1. normal spinel MgAl₂O₄, uniaxial strain ∥ [111]: -4.5%: DFT-PBEsol (remark: without LO-TO splitting) ω_max(Γ) 773 cm-1 [expt.: unstrained MgAl2O4 (cubic spinel, Fd-3m): highest zone-centre phonon = 768 cm⁻¹ (single crystal, confocal Raman)]
2. rhombohedral Zn₂Ga₂O₅ (R3m, no. 160): MACE-MPA-0+D3(BJ) (machine-learned potential) (remark: without LO-TO splitting) ω_max(Γ) 643 cm-1
3. triclinic RePCl₉ (P1̄, no. 2): r2SCAN+rVV10 (remark: without LO-TO splitting) ω_max(Γ) 658 cm-1
4. Mo3Rh2Co (P-6m2), at 2 GPa: DFT-PBEsol (remark: without LO-TO splitting) ω_max(Γ) 246 cm-1
5. HfRu2B2 (I4/mmm): DFT-PBEsol (remark: without LO-TO splitting) ω_max(Γ) 549 cm-1
6. monoclinic Cu₂CdSiS₂Te₂ (C2, no. 5), uniaxial strain ∥ [001]: -2%: DFT-PBEsol (remark: without LO-TO splitting) ω_max(Γ) 462 cm-1
7. monoclinic BaWF₇ (P2₁/m, no. 11): r2SCAN+U (remark: has imaginary modes; without LO-TO splitting) ω_max(Γ) 649 cm-1
8. tetragonal CdAs₂ (I4₁22, no. 98): optPBE-vdW (remark: without LO-TO splitting) ω_max(Γ) 235 cm-1
9. orthorhombic SnSi₅ (C222, no. 21): MACE-MPA-0 (machine-learned potential) (remark: without LO-TO splitting) ω_max(Γ) 414 cm-1
10. tetragonal Cd₄SSe₂Te (P4/mmm, no. 123): PET-MAD-S 1.6 (machine-learned potential) (remark: without LO-TO splitting) ω_max(Γ) 266 cm-1
11. rhombohedral SbI₃: r2SCAN+rVV10 (remark: without LO-TO splitting) ω_max(Γ) 166 cm-1 [expt.: highest zone-centre phonon = 177 cm⁻¹ (powder, Au mode, dispersed in Nujol, infrared absorption)]
12. monoclinic Li₂BrI (Cm, no. 8): PET-OMat-S+D3(BJ) (machine-learned potential) (remark: without LO-TO splitting) ω_max(Γ) 365 cm-1
13. cubic NaMoAl₂F₆ (Fm3̄m, no. 225): HISS (remark: without LO-TO splitting) ω_max(Γ) 554 cm-1
14. rhombohedral In₄AlSb₅ (R3m, no. 160): DFT-r2SCAN (remark: without LO-TO splitting) ω_max(Γ) 311 cm-1
15. monoclinic Gd₅Sc₃O₁₂ (P2₁/c, no. 14): DFT-r2SCAN (remark: without LO-TO splitting) ω_max(Γ) 663 cm-1
16. tetragonal CaAuZn₂Si (I4mm, no. 107): HSE12s (remark: without LO-TO splitting) ω_max(Γ) 332 cm-1